Q: What does r2SCAN+U give for LiCrMo2O8 in P-1?
A: The Cv (T = 50 K) is 35 J/(mol K), the Cv (T = 100 K) is 94 J/(mol K), the Cv (T = 200 K) is 175 J/(mol K), the Cv (T = 298 K) is 218 J/(mol K), the Cv (T = 600 K) is 270 J/(mol K) and the Cv (T = 1000 K) is 288 J/(mol K).

Q: What does DFT-r2SCAN give for AgMo6S8 in R-3?
A: The distance to the convex hull is 31 meV/atom, the crystal binding energy relative to isolated atoms is 4.77 eV per atom, the DOS(EF) is 0.53 per eV per atom, the band-structure Sommerfeld coefficient γ_band is 18.6 mJ/(mol K²) and the calculated density is 5.69 g/cm^3.
Experiment gives AgMo6S8 (R-3) a Sommerfeld coefficient of 41 mJ/(mol K²) (Chevrel phase, single crystal, normal state at 60 kOe, extrapolated to 0 K, thermal relaxation calorimetry).

Q: What does PBEsol+DMFT give for CoRu2Ag in P4/mmm, #123 (at the lattice parameters of CoRu2Cu)?
A: The electronic specific heat coefficient is 22.588 mJ/(mol K²).

Task: estimate the r2SCAN+rVV10 result for SnGeTe3 in P-31m, #162.
Answer: distance to the convex hull 0.0 meV/atom, crystal binding energy relative to isolated atoms 3.17 eV per atom, DOS(EF) 0.43 per eV per atom, band-structure Sommerfeld coefficient γ_band 5.10 mJ/(mol K²), calculated density 6.00 g/cm^3 and heat of formation with spin-orbit effects included -0.157 eV per atom

Q: What does r2SCAN+rVV10, harmonic give for Sr2OTe in P4/nmm?
A: The maximum phonon wavenumber at the r2SCAN level is 471 cm⁻¹, the r2SCAN vibrational entropy at 298 K is 145.6 J/(mol K), the r2SCAN imaginary soft-mode frequency (most negative value, 0 if none) is 0 cm⁻¹, the RMS displacement of Te along one axis at 0 K (r2SCAN) is 0.0413 angstrom, the centroid of the Te-projected phonon DOS calculated with r2SCAN is 86 cm⁻¹ and the ⟨F⟩_Te (r²SCAN) is 61 N/m.

Task: estimate the DFT-r2SCAN result for YIrH5 in Immm, #71.
Answer: distance to the convex hull 20 meV/atom, crystal binding energy relative to isolated atoms 3.83 eV per atom, DOS(EF) 0.06 per eV per atom, band-structure Sommerfeld coefficient γ_band 0.98 mJ/(mol K²), calculated density 7.79 g/cm^3 and heat of formation with spin-orbit effects included -0.547 eV per atom

Q: What does DFT-r2SCAN give for LaLuNi2Al4 in Amm2, #38?
A: The distance to the convex hull is 45 meV/atom, the crystal binding energy relative to isolated atoms is 4.59 eV per atom, the DOS(EF) is 0.48 per eV per atom, the band-structure Sommerfeld coefficient γ_band is 9.12 mJ/(mol K²) and the calculated density is 6.09 g/cm^3.

Q: What does DFT-r2SCAN give for TiGeSi in C2/c, #15?
A: The vibrational entropy at 50 K is 3.3 J/(mol K), the vibrational entropy at 100 K is 17.7 J/(mol K), the vibrational entropy at 200 K is 50.7 J/(mol K), the vibrational entropy at 298 K is 75.9 J/(mol K), the vibrational entropy at 600 K is 125.4 J/(mol K) and the vibrational entropy at 1000 K is 162.9 J/(mol K).

Q: What does PBEsol+DMFT give for RhPtAg in P2/m, #10 (1:1 superlattice)?
A: The electronic specific heat coefficient is 15.180 mJ/(mol K²).

Q: What does PBEsol+DMFT give for the (1 1 0) surface of Pt3Ni5 in P4/mmm, #123 (thickness t = 3.8 Å)?
A: The electronic specific heat coefficient is 142.56 mJ/(mol K²).

Task: estimate the PBEsol+DMFT result for Mn2Mo2Fe in P4/n, #85 (2:2 superlattice).
Answer: electronic specific heat coefficient 93.50 mJ/(mol K²)

Q: What does PBEsol+DMFT give for TiCoSi in P4/nmm, #129?
A: The electronic specific heat coefficient is 8.151 mJ/(mol K²).

Q: What does DFT-r2SCAN give for Mg14ZrSn in P-6m2, #187?
A: The distance to the convex hull is 70 meV/atom, the crystal binding energy relative to isolated atoms is 2.07 eV per atom, the DOS(EF) is 0.42 per eV per atom, the band-structure Sommerfeld coefficient γ_band is 15.7 mJ/(mol K²), the calculated density is 2.54 g/cm^3 and the heat of formation with spin-orbit effects included is -0.013 eV per atom.

Q: What does PBEsol+DMFT give for infinite-layer SrCuO2 in P4/mmm, #123 (P = 2 GPa)?
A: The electronic specific heat coefficient is 2.860 mJ/(mol K²).

Q: What does DFT-r2SCAN give for ordered Ga0.75Al0.25N in Cm, #8?
A: The Cv (T = 50 K) is 2.8 J/(mol K), the Cv (T = 100 K) is 11.0 J/(mol K), the Cv (T = 200 K) is 24.4 J/(mol K), the Cv (T = 298 K) is 33.6 J/(mol K), the Cv (T = 600 K) is 44.6 J/(mol K) and the Cv (T = 1000 K) is 47.8 J/(mol K).

Task: estimate the DFT-r2SCAN result for NbMo14Cr in P4/mmm, #123.
Answer: distance to the convex hull 42 meV/atom, crystal binding energy relative to isolated atoms 5.53 eV per atom, DOS(EF) 0.47 per eV per atom, band-structure Sommerfeld coefficient γ_band 17.8 mJ/(mol K²) and calculated density 9.95 g/cm^3

Q: What does PBEsol+DMFT give for CoCuInSb in Pmn21, #31?
A: The electronic specific heat coefficient is 6.716 mJ/(mol K²).

Q: What does r2SCAN, quasi-harmonic to first order, at constant pressure, with the electrons' part, if any give for RbRaAs in F-43m, #216?
A: The Cp(300 K) from r2SCAN is 75.3 J/(mol K).

Task: estimate the DFT-r2SCAN result for Ag8Ga2Al3 in C2/m, #12.
Answer: distance to the convex hull 81 meV/atom, crystal binding energy relative to isolated atoms 3.00 eV per atom, DOS(EF) 0.25 per eV per atom, band-structure Sommerfeld coefficient γ_band 7.7 mJ/(mol K²) and calculated density 7.85 g/cm^3

Task: estimate the DFT-r2SCAN result for Ag2MnAsS4 in I-4, #82.
Answer: distance to the convex hull 89 meV/atom, crystal binding energy relative to isolated atoms 3.27 eV per atom, DOS(EF) 0.019 per eV per atom, band-structure Sommerfeld coefficient γ_band 0.40 mJ/(mol K²) and calculated density 4.35 g/cm^3

Task: estimate the DFT-r2SCAN result for Mo3Co3N in Fd-3m, #227.
Answer: distance to the convex hull 12 meV/atom, crystal binding energy relative to isolated atoms 5.27 eV per atom, DOS(EF) 0.64 per eV per atom, band-structure Sommerfeld coefficient γ_band 10.64 mJ/(mol K²) and calculated density 9.52 g/cm^3

Q: What does r2SCAN+U give for K2FeF5 in C2/m, #12?
A: The vibrational entropy at 50 K is 20.8 J/(mol K), the vibrational entropy at 100 K is 72.0 J/(mol K), the vibrational entropy at 200 K is 162.4 J/(mol K), the vibrational entropy at 298 K is 228.8 J/(mol K), the vibrational entropy at 600 K is 359.2 J/(mol K) and the vibrational entropy at 1000 K is 458.4 J/(mol K).

Q: What does DFT-r2SCAN give for La3Au8Al3 in C2/m?
A: The distance to the convex hull is 21 meV/atom, the crystal binding energy relative to isolated atoms is 4.36 eV per atom, the DOS(EF) is 0.48 per eV per atom, the band-structure Sommerfeld coefficient γ_band is 15.8 mJ/(mol K²), the calculated density is 11.6 g/cm^3 and the heat of formation with spin-orbit effects included is -0.813 eV per atom.

Q: What does DFT-r2SCAN give for WCo2Ni in P4/mmm, #123?
A: The distance to the convex hull is 149 meV/atom, the crystal binding energy relative to isolated atoms is 5.39 eV per atom, the DOS(EF) is 0.44 per eV per atom, the band-structure Sommerfeld coefficient γ_band is 4.16 mJ/(mol K²), the calculated density is 13 g/cm^3 and the heat of formation with spin-orbit effects included is 0.130 eV per atom.

Q: What does PBEsol+DMFT give for CrRh in Amm2, #38?
A: The electronic specific heat coefficient is 5.312 mJ/(mol K²).

Task: estimate the r2SCAN+U result for BiCo2BP2O10 in P21/m, #11.
Answer: Cv (T = 50 K) 37 J/(mol K), Cv (T = 100 K) 102 J/(mol K), Cv (T = 200 K) 198 J/(mol K), Cv (T = 298 K) 259 J/(mol K), Cv (T = 600 K) 346 J/(mol K) and Cv (T = 1000 K) 378 J/(mol K)

Task: estimate the DFT-r2SCAN result for amorphous tungsten-silicon-nitrogen (50 at.% W, 20 at.% Si and 30 at.% N) (remark: a learned potential made the glass).
Answer: Fermi-level density of states 0.37 per eV per atom and unrenormalized Sommerfeld coefficient γ 1.06 ×10⁻⁴ k_B/K per atom

Task: estimate the PBEsol+DMFT result for VIr2Rh in P4/mmm, #123.
Answer: electronic specific heat coefficient 5.164 mJ/(mol K²)

Q: What does DFT-r2SCAN give for Mg2NiGe2 in C2/m, #12?
A: The distance to the convex hull is 37 meV/atom, the crystal binding energy relative to isolated atoms is 3.45 eV per atom, the DOS(EF) is 0.31 per eV per atom, the band-structure Sommerfeld coefficient γ_band is 3.60 mJ/(mol K²) and the calculated density is 5.00 g/cm^3.

Task: estimate the DFT-r2SCAN result for ScHfAu2Ga2 in P-6m2, #187.
Answer: crystal binding energy relative to isolated atoms 4.49 eV per atom, DOS(EF) 0.66 per eV per atom, band-structure Sommerfeld coefficient γ_band 9.36 mJ/(mol K²), calculated density 11.47 g/cm^3 and heat of formation with spin-orbit effects included -0.705 eV per atom

Task: estimate the DFT-r2SCAN result for ScRuSn2 in I4/mmm.
Answer: distance to the convex hull 79 meV/atom, crystal binding energy relative to isolated atoms 4.63 eV per atom, DOS(EF) 0.39 per eV per atom, band-structure Sommerfeld coefficient γ_band 3.64 mJ/(mol K²), calculated density 7.77 g/cm^3 and heat of formation with spin-orbit effects included -0.411 eV per atom

Task: estimate the PBEsol, quasi-harmonic to first order, at constant pressure, with the electrons' part, if any result for Mg2Si in Fm-3m, #225.
Answer: isobaric heat capacity Cp at room temperature (PBEsol) 69.0 J/(mol K)
In the lab, Mg2Si (Fm-3m) shows a heat capacity of 68.01 J/(mol K) (300 K).